First-principles data

formula; space group; case; functional; remark; result; observed
BiIn4Au3Ba2; #115; -; r²SCAN; -; "real part of the dielectric constant at a wavelength of 633 nm -4.8; imaginary part of the dielectric constant at a wavelength of 633 nm 18"; -
C3H7ClN6; #12; -; r²SCAN+rVV10; -; "n(C 2p) per atom summed over filled states 1.9; occupied C 2p band center relative to the valence band maximum -6.68 eV; n(H 1s) per atom summed over filled states 0.5; occupied H 1s band center relative to the valence band maximum -7.51 eV; n(N 2p) per atom summed over filled states 4.0; occupied N 2p band center relative to the valence band maximum -4.91 eV"; -
IrLaAs; #194; -; r²SCAN; -; "Vzz(La) -5.20 ×10²¹ V/m²; asymmetry parameter of the electric field gradient at La 0.00; magnitude of CQ(La) 25.9 MHz; position of the highest-frequency peak in the lanthanum NQR spectrum 5.55 MHz; Vzz(As) -3.55 ×10²¹ V/m²; asymmetry parameter of the electric field gradient at As 0.00"; -
Cu2ThK2S4; #12; (100)-plane biaxial strain: +1%; HSE06; -; calculated band gap 2.05 eV; unstrained Cu2ThK2S4 (C2/m): band gap 2.17 eV (optical measurement)
PdHfSb; #189; -; HSEsol; -; mean density of states in a window of roughly ±0.2 eV centred on EF 0.647 states/eV per atom; -
AlPd2Mg3La2; #8; -; r²SCAN; -; "C11 107 GPa; C12 44.9 GPa; C13 36.2 GPa; C22 93.2 GPa; C23 55.3 GPa; C33 83.5 GPa"; -
Au8PdY2; #71; -; r²SCAN; -; "Drude plasma energy ħΩ_p 4.34 eV; Fermi velocity vF (rms) 6.01 ×10⁵ m/s; ρλ 16.6 ×10⁻¹⁶ Ω m²; min. plasma freq. 4.21 eV; ωp,max 4.49 eV; ρλ product along the best axis 16.5 ×10⁻¹⁶ Ω m²"; -
thorium diselenide (ThSe2); #62; at a temperature of 300 K; r²SCAN+rVV10; -; "phononic part of the thermal conductivity for heat flow along the crystallographic a axis 1.8 W/(m K); LTC along the b-axis 1.5 W/(m K); phonon thermal conductivity parallel to c 1.6 W/(m K)"; -
Ce8C4O3; #12; -; r²SCAN; -; number of interstitial electrons per formula unit 0.07; -
CoKRb2H6; #225; Sr-for-Rb substitution, substituted fraction x = 1/8; PET-OMAD-S (machine-learned potential); -; ΔE_sub -0.97 eV; -
V8MnBi7O32; #1; -; r²SCAN; the magnetic order is undecided; "maximum local magnetic moment 3.19 Bohr magnetons; magnetic polarization J 0.07 T; magnetic energy difference ΔE = E_other − EFM (lowest-energy other order) 0.0 meV per magnetic atom"; -
AlIrHf; #189; -; r²SCAN; -; "Hf 5d partial density of states at the Fermi level per eV per Hf atom 0.46; Ir 5d partial density of states at the Fermi level per eV per Ir atom 0.37; Al 3p partial density of states at the Fermi level per eV per Al atom 0.35"; -